crystal & space group & case & theory & remark & result & lab value \\
\hline
GaAlN₂ & No. 8 & - & r²SCAN & - & mean linear expansion coefficient α at room temperature 3.090 ×10⁻⁶ K⁻¹; Grüneisen parameter at room temperature 0.769; C_p(300 K) 65.04 J/(mol K); third-law entropy at 298.15 K 51.68 J/(mol K) & - \\
orthorhombic SiP & No. 36 & - & r2SCAN+rVV10 & - & phonon entropy S_ph(50 K) 2.4 J/(mol K); phonon entropy S_ph(100 K) 9.4 J/(mol K); phonon entropy S_ph(200 K) 26.0 J/(mol K); phonon entropy S_ph(298 K) 40.4 J/(mol K); phonon entropy S_ph(600 K) 71.2 J/(mol K); phonon entropy S_ph(1000 K) 95.8 J/(mol K) & standard entropy 32.7 J/(mol K) (298 K) \\
Pt₂RuSc₃ (110) & No. 123 & 9.3 Å thick film & PBEsol+DMFT & - & Sommerfeld coefficient γ 6.264 mJ/(mol K²) & - \\
Mg4VO5 & P-3m1 & - & harmonic phonons (r2SCAN+U, with PBEsol+U's Born charges) & - & ω_upper/ω_lower of the lowest-lying phonon gap (r2SCAN+U, 1 if none) 1; E_ZPE (r²SCAN+U) 72.6 meV/atom; S_vib (298 K, r2SCAN+U) 141 J/(mol K); phonon heat capacity at 298 K in the harmonic approximation (r2SCAN+U) 185 J/(mol K) & - \\
Cu₃GeO₅ & No. 10 & - & PET-OMat, harmonic, at constant volume, on a structure that the potential relaxed and DFT didn't & - & harmonic vibrational heat capacity at T = 298 K using a machine-learning force field (MLFF) 176.4 J/(mol K) & - \\
MnGe & No. 198 & external pressure of 15 GPa & PBEsol+DMFT & - & Sommerfeld coefficient γ 16.186 mJ/(mol K²) & MnGe (P213) at ambient pressure: Sommerfeld coefficient 16 mJ/(mol K²) \\
Ga₆Pd₇Sc₄ & No. 229 & - & r²SCAN & - & energy above the convex hull 0.0 meV/atom; cohesive energy 4.48 eV per atom; DOS at E_F 0.44 per eV per atom; unenhanced Sommerfeld coefficient γ 17.5 mJ/(mol K²); volumetric mass density 7.96 g cm⁻³ & - \\
SnNi₆Ca₂C & No. 166 & (0001) biaxial strain, ε = -1.2% & PBEsol+DMFT & - & Sommerfeld coefficient γ 15.14 mJ/(mol K²) & - \\
In₂Au₅Ba & No. 71 & - & r²SCAN & - & energy above the convex hull 52 meV/atom; cohesive energy 3.43 eV per atom; DOS at E_F 0.35 per eV per atom; unenhanced Sommerfeld coefficient γ 6.48 mJ/(mol K²); volumetric mass density 11.92 g cm⁻³; SOC-corrected formation energy -0.433 eV per atom & - \\
non-crystalline silicon lanthanum boron oxynitride (La/(Si+La+B) = 0.18, B/(Si+La+B) = 0.11, N/(N+O) = 0.27) & - & - & r2SCAN+rVV10 & a learned potential made the glass & lattice vibrational entropy at room temperature 1.79 k_B per atom; zero-point energy 100 meV/atom & - \\
Ga₄C₂SSe & No. 82 & - & PET-OMAD-S (machine-learned potential) & - & min. optical phonon freq. at Γ (imag. as negative) 104.1 cm⁻¹; mean linear expansion coefficient α at room temperature 6.851 ×10⁻⁶ K⁻¹; Grüneisen parameter at room temperature 0.999; C_p(300 K) 163.92 J/(mol K); third-law entropy at 298.15 K 192.40 J/(mol K) & - \\
PuCe₂Rb₂S₆ & No. 12 & - & r2SCAN+rVV10 & - & cohesive energy 4.99 eV per atom; DOS at E_F 1.18 per eV per atom; unenhanced Sommerfeld coefficient γ 30.7 mJ/(mol K²); volumetric mass density 4.32 g cm⁻³; SOC-corrected formation energy -2.036 eV per atom & - \\
TbS & No. 225 & - & r²SCAN & - & phonon entropy S_ph(50 K) 8.8 J/(mol K); phonon entropy S_ph(100 K) 24.4 J/(mol K); phonon entropy S_ph(200 K) 49.6 J/(mol K); phonon entropy S_ph(298 K) 67.2 J/(mol K); phonon entropy S_ph(600 K) 100.6 J/(mol K); phonon entropy S_ph(1000 K) 125.8 J/(mol K) & - \\
CoNi3Pd4 & C2/m & - & r²SCAN & - & energy above the convex hull 56 meV/atom; cohesive energy 4.35 eV per atom; DOS at E_F 1.05 per eV per atom; unenhanced Sommerfeld coefficient γ 19.84 mJ/(mol K²); volumetric mass density 10.5 g cm⁻³ & - \\
GaCu₃Pd₄ & No. 139 & - & r²SCAN & - & energy above the convex hull 0.0 meV/atom; cohesive energy 4.21 eV per atom; DOS at E_F 0.24 per eV per atom; unenhanced Sommerfeld coefficient γ 4.64 mJ/(mol K²); volumetric mass density 10.63 g cm⁻³ & - \\
Au₄MgLa₂Si₃ & No. 115 & - & r²SCAN & - & energy above the convex hull 38 meV/atom; cohesive energy 4.45 eV per atom; DOS at E_F 0.35 per eV per atom; unenhanced Sommerfeld coefficient γ 8.2 mJ/(mol K²); volumetric mass density 9.62 g cm⁻³; SOC-corrected formation energy -0.752 eV per atom & - \\
VYOSe₂ & No. 12 & - & r²SCAN & - & C_V at 50 K 29.0 J/(mol K); C_V at 100 K 67.5 J/(mol K); C_V at 200 K 101.0 J/(mol K); C_V at 298 K 112.5 J/(mol K); C_V at 600 K 121.5 J/(mol K); C_V at 1000 K 123.5 J/(mol K) & - \\
MnF₄ & No. 88 & - & r2SCAN+U & - & C_V at 50 K 15.5 J/(mol K); C_V at 100 K 42.0 J/(mol K); C_V at 200 K 78.0 J/(mol K); C_V at 298 K 96.5 J/(mol K); C_V at 600 K 116.0 J/(mol K); C_V at 1000 K 121.5 J/(mol K) & - \\
Al₄FeBa & No. 51 & - & r²SCAN & - & energy above the convex hull 59 meV/atom; cohesive energy 3.73 eV per atom; DOS at E_F 0.56 per eV per atom; unenhanced Sommerfeld coefficient γ 7.92 mJ/(mol K²); volumetric mass density 3.94 g cm⁻³ & - \\
SrC₂ & No. 166 & - & r2SCAN, harmonic & - & r2SCAN first phonon gap ω_top/ω_bottom (no gap = 1) 5.43; phonon zero-point energy computed with the r2SCAN functional 71.6 meV/atom; S_vib(298 K, r2SCAN) 82.2 J/(mol K) & - \\
ZnAgNiLa₂ (010) & No. 11 & 4.5 Å thick film & PBEsol+DMFT & - & Sommerfeld coefficient γ 9.025 mJ/(mol K²) & - \\
Ba₄S & No. 221 & - & r2SCAN+rVV10 & - & energy above the convex hull 105 meV/atom; cohesive energy 3.27 eV per atom; DOS at E_F 1.04 per eV per atom; unenhanced Sommerfeld coefficient γ 12.25 mJ/(mol K²); volumetric mass density 3.75 g cm⁻³ & - \\
Tl3ScPu3S8 & R-3m & - & r2SCAN+rVV10 & - & energy above the convex hull 28 meV/atom; cohesive energy 4.72 eV per atom; DOS at E_F 0.52 per eV per atom; unenhanced Sommerfeld coefficient γ 18.3 mJ/(mol K²); volumetric mass density 6.70 g cm⁻³; SOC-corrected formation energy -1.553 eV per atom & - \\
Heusler Ni2ZrIn & Fm-3m & - & r²SCAN & - & C_V at 50 K 34.0 J/(mol K); C_V at 100 K 70.8 J/(mol K); C_V at 200 K 90.8 J/(mol K); C_V at 298 K 95.6 J/(mol K); C_V at 600 K 98.8 J/(mol K); C_V at 1000 K 99.2 J/(mol K) & - \\